Simulation summary

DFT (PBEsol) gives Ta2Nb3VC6 [P3m1] a bulk modulus of 326 GPa.

DFT (r2SCAN) gives ScAuGa2 [P4/mmm] a bulk modulus of 103 GPa.

DFT (r2SCAN) gives Mg5NiPd4 [P4/mmm] a bulk modulus of 104 GPa.

DFT (PBEsol) predicts that CaNb2O6 [C2/m] has a bulk modulus of 100 GPa.

r2SCAN+U gives Nb2Mo2O11 [P-1] a bulk modulus of 132 GPa.

DFT (r2SCAN) predicts that Pd20Sb7 [R-3] has a bulk modulus of 153 GPa.

DFT (r2SCAN) predicts that Ti2CoIr9 [P4/mmm] has a bulk modulus of 320 GPa.

r2SCAN+U+rVV10 predicts that CuMg3O4 [P4_122] has a bulk modulus of 170 GPa.

In the lab, Mn3Sn (P63/mmc) shows a bulk modulus of 64.5 GPa (hexagonal kagome, antiferromagnetic, single crystal, 300 K, resonant ultrasound spectroscopy). r2SCAN+D3 predicts that Mn3Sn [P6_3/mmc] has a bulk modulus of 73 GPa.

DFT (r2SCAN) predicts that Ba2Ca(BO3)2 [C2/m] has a bulk modulus of 86 GPa.

DFT (r2SCAN) gives CaMg3(CO3)4 [R32] a bulk modulus of 110 GPa.

DFT (r2SCAN) gives Sr2TaO3N [Cmcm] a bulk modulus of 139 GPa.

DFT (r2SCAN) gives Ni3Sb5 [Cmc2_1] a bulk modulus of 100 GPa.

DFT (r2SCAN) gives A15 V3Au a bulk modulus of 208 GPa.

DFT (r2SCAN) predicts that CoRu4Ir [Amm2] has a bulk modulus of 315 GPa.

DFT (r2SCAN) gives MnCu3Zn12 [P4/mmm] a bulk modulus of 110 GPa.

r2SCAN+rVV10 gives SrH4P2O6 [P-1] a bulk modulus of 34 GPa.

DFT (r2SCAN) predicts that Y3Pt7Cu2 [R-3m] has a bulk modulus of 176 GPa.

r2SCAN+rVV10 predicts that C38H32As2 [C2] has a bulk modulus of 10 GPa.

PET-OMat-S (machine-learned potential) gives KNaLiAs [R3m] a bulk modulus of 15 GPa.

DFT (r2SCAN) predicts that YPSe [P2_1/m] has a bulk modulus of 81 GPa.

DFT (r2SCAN) gives Ti2CuZn6 [Cmmm] a bulk modulus of 106 GPa.

DFT (r2SCAN) gives Cu3Mo2O8(OH)2 [P2_1/c] a bulk modulus of 54 GPa.

DFT (r2SCAN) gives La2MgAl [P4/mmm] a bulk modulus of 40 GPa.